| Crystal | Symmetry | Case | Theory | Remark | Result | expt. |
|---|---|---|---|---|---|---|
| ordered ScIn0.75Al0.25 | P4/mmm, No. 123 | (100) facet, top layer half a layer of Sc, then In3Al | r2SCAN | - | workfunction 3.5 eV | - |
| Zr3Rh2Ag | P4/mmm, No. 123 | - | r2SCAN | - | imaginary part of the interband dielectric function at 3 eV 9.0; imaginary part of the interband dielectric function at 5 eV 9.6 | - |
| NbAl3 contact to ZnO(0001) | - | - | r2SCAN with HSE06 band edges | this method failed its lab check | Schottky barrier height for electrons -0.56 eV; Schottky barrier height for holes 3.06 eV | - |
| Sr2PtAgZn6 | C2/m, No. 12 | - | r2SCAN | - | nearest-neighbour spacing d(Zn–Zn) 2.54 Å; Pt–Zn nearest-neighbor distance 2.55 Å; Ag–Zn nearest-neighbor distance 2.61 Å; Sr–Zn nearest-neighbor distance 3.22 Å | - |
| Bi4Ge3O12 | I-43d, No. 220 | - | r2SCAN | - | bulk modulus B 57 GPa | - |
| Ag4In5 | C2/m, No. 12 | - | r2SCAN | - | CIE 1976 lightness 92; CIE 1976 a* coordinate 0.00; CIE 1976 b* coordinate -1; chroma C* 1 | - |
| cubic Ca3AsN | - | - | r2SCAN | - | convex hull distance ΔE_hull 6 meV atom⁻¹; cohesion energy 4.07 eV per atom; D_calc 3.26 g/cc | - |
| half-Heusler HfNiSn | - | - | perturbation theory (r2SCAN) | - | ε∞ (AMSET input) 18.4 | - |
| YNbPd2Se5 | C2, No. 5 | - | r2SCAN+rVV10 | - | V/N 22 A^3/atom | - |
| ZrPdZn2 | Pmmn | - | r2SCAN | - | C11 210 GPa; C12 89.5 GPa; C13 68.4 GPa; C22 182 GPa; C23 122 GPa; C33 177 GPa | - |
| Rb3KSr3Bi(CO3)4SF3 | Pmm2 | - | rev-vdW-DF2 | - | calculated energy band gap 1.2 eV | - |
| NiGa2O4 | P4122, No. 91 | - | r2SCAN+U | - | bulk modulus B 213 GPa | - |
| Ba4Mg2PtAuSn4 | Imm2, No. 44 | - | PBEsol | - | bulk modulus B 36 GPa | - |
| RbHgFe2I8 | P1, No. 1 | - | r2SCAN+U+rVV10 | - | average QTAIM charge of Rb 0.83 e; average QTAIM charge of Hg 0.47 e; average QTAIM charge of Fe 1.08 e; average QTAIM charge of I -0.43 e | - |
| La6GeSi2Br3 | C2/m, No. 12 | - | r2SCAN+rVV10 | - | La–Si nearest-neighbor distance 2.98 Å; La–Ge nearest-neighbor distance 3.01 Å; La–Br nearest-neighbor distance 3.24 Å | - |
| alpha-Si3N4 | P31c | Al on Si's site, site 6c at 0.09 0.83 0.29 | DD-RSH-CAM | further charges may be stable | 0–0 transition energy for electron capture starting from charge state 0 5.83 eV; lattice relaxation energy for electron capture by the 0 charge state 1.01 eV; avg. phonon energy (e⁻ capture at q = 0) 89 meV; lower limit on the Huang–Rhys factor for electron capture by a center of charge 0 11.4; classical barrier for electron capture by multiphonon emission at a center of charge 0 5.78 eV; vertical emission energy for radiative electron capture by the 0 state 4.83 eV | - |
| C10H10F2N2O4 | P21 | - | r2SCAN+rVV10 | - | mean Bader atomic volume of carbon 7.3 Å^3; mean Bader atomic volume of hydrogen 5.1 Å^3; mean Bader atomic volume of oxygen 16.0 Å^3; mean Bader atomic volume of nitrogen 12.6 Å^3; mean Bader atomic volume of fluorine 14.9 Å^3 | - |
| CsBiBr4 | P21/c, No. 14 | - | r2SCAN+rVV10 | - | calculated energy band gap 1.8 eV | - |
| Sr2SnIrO6 | P21/c | - | r2SCAN | - | ω_max 738 cm-1; arithmetic mean of the phonon frequencies 306 cm-1; Debye temperature θD from the average phonon frequency 588 K; widest phononic band gap 92 cm-1; energy of zero-point lattice vibrations 57.0 meV atom⁻¹; specific heat at constant volume at 298 K 0.348 J/g·K | - |
| Sn2ZrS3Te3 | P3m1 | - | rVV10 | - | minimum optical phonon frequency ω_min at the Γ point (imaginary modes negative) 16.06 cm-1 | - |
| Tl3In on amorphous HfO2 | - | - | r2SCAN with HSE06 band edges | a learned potential made the glass; doubtful | Schottky barrier height for holes 4.03 eV | - |
| Cr3Si-type V3Ge | - | - | r2SCAN+D3 | - | isotropic modulus of rigidity 71.4 GPa; isotropic Young's modulus 192 GPa; ν_iso 0.343; C11 318 GPa; C12 146 GPa; C13 146 GPa | C11 297 GPa, C12 104.2 GPa (single crystal, 300 K, ultrasonic pulse technique) |
| B19 WIr | - | - | Eliashberg theory (on r2SCAN's linear response, with PBEsol's spin-orbit correction) | - | γ (r2SCAN, with SOC correction if any) 4.13 mJ/(mol K²); superconducting transition temperature from anisotropic Eliashberg theory in r2SCAN, including any correction for spin-orbit coupling 1.5 K; EPC constant λ (r2SCAN, SOC-corrected where applicable) 0.48; superconducting critical temperature Tc (isotropic Migdal–Eliashberg, r2SCAN, with any spin–orbit coupling correction) 1.1 K; defect-free London length λL calculated with r2SCAN, including the spin-orbit correction if any 40 nm; intrinsic coherence length ξ0 (r²SCAN, SOC-corrected where applicable) 504 nm | - |
| SrTi4(AsO4)6 | R-3 | - | r2SCAN | - | rms displacement of O along c at 298 K 0.117 Å; 298 K rms displacement ⟨u_⊥c²⟩^(1/2) of oxygen atoms 0.113 Å | - |